crystal & symmetry & case & functional & remark & result & expt. \\
\hline
CdZnSi$_2$As$_4$ & #82 & - & HSE06 & - & calculated band gap 1.76 eV & - \\
Cs3AuO & P63/mmc & - & r2SCAN+rVV10 & - & calculated minimum direct band gap 1.65 eV; calculated band gap including spin-orbit coupling 1.57 eV & - \\
Ca3P2 & C2/m & - & r2SCAN+rVV10 & - & nearest-neighbour Ca–P distance 2.72 Å & - \\
TaO$_2$ (tantalum dioxide) & #88 & n-type conduction & r2SCAN + spin-orbit coupling & The undoped crystal's own electrons and holes change the coefficient by 10 μV/K or more up to 10¹⁹ per cm³ at 600 K and up to 10²⁰ at 900 K, and the second set's often at heavier doping and lower temperature too. Those values hang on the gap, and on giving electrons and holes the same relaxation time. r2SCAN usually makes a gap too narrow. HSE06 gives these bands a gap of 1.07 eV & thermopower S with 1e+18 carriers/cm³ at room temperature -488 uV/K; thermopower S with 1e+19 carriers/cm³ at room temperature -296 uV/K; thermopower S with 1e+20 carriers/cm³ at room temperature -135 uV/K; thermopower S with 1e+21 carriers/cm³ at room temperature -51 uV/K & - \\
BaAs & #187 & - & r2SCAN+rVV10 & - & nearest-neighbour As–As distance 2.61 Å; nearest-neighbour Ba–As distance 3.25 Å & - \\
Al$_2$O$_3$–SiO$_2$–ZrO$_2$ glass (41.8 mol% Al$_2$O$_3$, 36.9 mol% SiO$_2$, 21.3 mol% ZrO$_2$) & - & - & r2SCAN & a learned potential made the glass & static k value 8.727 & - \\
vertical PbI$_2$/Mo$_x$W$_{1-x}$Se$_2$ (x = 0.25) heterostructure of monolayers & - & - & HSE06 with r2SCAN's spin-orbit shift & - & calculated energy gap of Mo$_{0.25}$W$_{0.75}$Se$_2$ 1.74 eV; calculated energy gap of PbI$_2$ 2.54 eV & - \\
C$_{12}$H$_{18}$Cd$_2$Cl$_4$N$_6$Te$_2$ & #2 & - & HSE06+D3(BJ) & - & ΔH$_f$ -0.21 eV/atom & - \\
Sr$_2$YCu$_2$MnO$_7$ & #46 & - & r2SCAN+U & - & J$_s$ 0.28 T & - \\
TiNb$_2$Zn & #99 & - & r2SCAN & - & reflectance at 450 nm 57 %; reflectance at 550 nm 56 %; reflectance at 633 nm 59 %; reflectance at 650 nm 60 % & - \\
α-SeSn & - & Tm atom occupying a Sn lattice site, at the chemical potential limit most favorable to the defect & r2SCAN+rVV10 with HSE06 band edges & further charges may be stable & formation energy at the VBM for charge state +1 0.52 eV; formation energy at the VBM for charge state 0 1.55 eV & - \\
Ba$_3$CaGe$_2$O$_6$ & #164 & holes in the valence band & HSE06 + spin-orbit coupling & - & thermopower S with 1e+18 carriers/cm³ at 900 K 650 uV/K; thermopower S with 1e+19 carriers/cm³ at 900 K 452 uV/K; thermopower S with 1e+20 carriers/cm³ at 900 K 259 uV/K; thermopower S with 1e+21 carriers/cm³ at 900 K 100 uV/K & - \\
palmierite-type Ba$_3$P$_2$O$_8$(0001)/tetragonal BiOBr(001) heterointerface & - & - & r2SCAN+rVV10 with HSE06 band edges & - & valence-band offset (Ba$_3$P$_2$O$_8$ minus BiOBr) 2.31 eV & - \\
La$_2$Rh$_3$AgAs$_4$ & #115 & - & r2SCAN & - & La 5d PDOS at E$_F$ (states/eV/La atom) 0.35; La 4f PDOS at E$_F$ (states/eV/La atom) 0.097; Rh 4d PDOS at E$_F$ (states/eV/Rh atom) 0.66; Ag 4d PDOS at E$_F$ (states/eV/Ag atom) 0.097; As 4s PDOS at E$_F$ (states/eV/As atom) 0.056; As 4p PDOS at E$_F$ (states/eV/As atom) 0.32 & - \\
monoclinic zirconia & #14 & La$_{Zr}$ defect & HSE06 & the host may rearrange around La_Zr(+1) & total magnetic moment in charge state +1 2 Bohr magnetons & - \\
ErFe2Si2 & I4/mmm & - & r2SCAN & - & DOS(E$_F$) 0.28 per eV per atom & - \\
ZnSnO$_3$ (zinc metastannate) & #38 & - & r2SCAN & - & calculated E$_g$ (direct) 0.930 eV & ZnSnO3 (R-3): band gap 3.7 eV (powder, optical absorption) \\
Ca$_2$LaSnO & #123 & - & r2SCAN & - & mean imaginary part of the interband dielectric function from 800 to 2500 nm 10 & - \\
rhombohedral Ba$_2$NF(10-14)/orthorhombic PbBi$_2$S$_4$(001) interface & - & - & r2SCAN+rVV10 & - & work of separation 0.89 J m-2; minimum interfacial distance 2.15 Å & - \\
Cl2FPr & P63/mmc & - & r2SCAN & 4f levels left out & electron-phonon contribution to the band gap temperature coefficient at room temperature (fixed lattice) -0.79 meV/K; electron-phonon zero-point renormalization of the band gap (fixed lattice) -287 meV; fixed-lattice el-ph ΔE$_g$(300 K) including ZPR -429 meV & - \\
NiPdPt$_2$ & #123 & - & r2SCAN & - & imaginary part of the interband dielectric function at 3 eV 11; imaginary part of the interband dielectric function at 5 eV 4.8 & - \\
Mg$_4$TiN$_4$ & #2 & - & r2SCAN & - & m$_e$* at 21° from b 0.36 m₀; effective mass of conduction electrons along a direction inclined 12° to the reciprocal lattice vector a* 0.44 m₀; electron effective mass at 24° from the normal to the ab plane 0.94 m₀ & - \\
Pb$_2$ZrTiO$_6$ (PZT 50/50) & #8 & n-type conduction & r2SCAN + spin-orbit coupling & - & thermopower S with 1e+18 carriers/cm³ at 900 K -738 uV/K; thermopower S with 1e+19 carriers/cm³ at 900 K -540 uV/K; thermopower S with 1e+20 carriers/cm³ at 900 K -346 uV/K; thermopower S with 1e+21 carriers/cm³ at 900 K -175 uV/K & - \\
ZrCuZnSn & #47 & 119Sn Mössbauer spectroscopy & r2SCAN & - & Sn isomer shift relative to CaSnO$_3$ or SnO$_2$ 1.77 mm/s; Mössbauer quadrupole splitting of tin -1.69 mm/s; principal EFG component V$_{zz}$ at the Sn site 20.3 ×10²¹ V/m²; asymmetry parameter η of the Sn EFG tensor 0.18 & - \\